DFT results

When rhombohedral PbS$_4$Sb$_2$ in R$\bar{3}$m is calculated with rev-vdW-DF2, the mean atomic volume is 25.0 Å3/atom.
We ran DFT (PBEsol) on tetragonal CaSb$_2$Sn in P4/mmm and found that its mean atomic volume is 29.6 Å3/atom.
When AlB2P2As in I-4m2 (+1.5% uniaxial strain along [001]) is calculated with WC, the mean atomic volume is 15.1 Å3/atom.
We ran r2SCAN+D4 on rhombohedral LaLi$_6$Sb$_3$ in R$\bar{3}$m and found that its mean atomic volume is 20.7 Å3/atom.
We ran DFT (PBEsol) on NaPd5 in P6/mmm and found that its mean atomic volume is 17.2 Å3/atom.
When orthorhombic B$_2$CoMo$_2$ in Immm is calculated with DFT (r2SCAN), the mean atomic volume is 10.1 Å3/atom.
When tetragonal Ni$_2$PbY$_5$ in I4/mcm is calculated with DFT (r2SCAN), the mean atomic volume is 25.0 Å3/atom.
We ran DFT (r2SCAN) on inverse spinel Mg2SnO4 in Imma and found that its mean atomic volume is 11.5 Å3/atom.
When monoclinic B$_2$BeCaO$_5$ in P2$_1$/c is calculated with DFT (r2SCAN), the mean atomic volume is 9.1 Å3/atom. Experimentally, it has a volume of 9.16 Å³/atom (diffraction).
We ran DFT (PBE) on orthorhombic ordered Zn$_{0.5}$Cd$_{0.5}$TiCSe in Pmm2 ((2+2) SL) and found that its mean atomic volume is 18.9 Å3/atom.
We ran PET-OMAD-S (machine-learned potential) on trigonal CHfMoN in P$\bar{3}$m1 ((2+2) SL) and found that its mean atomic volume is 11.1 Å3/atom.
When HfCu4In in P63mc is calculated with DFT (r2SCAN), the mean atomic volume is 14.4 Å3/atom.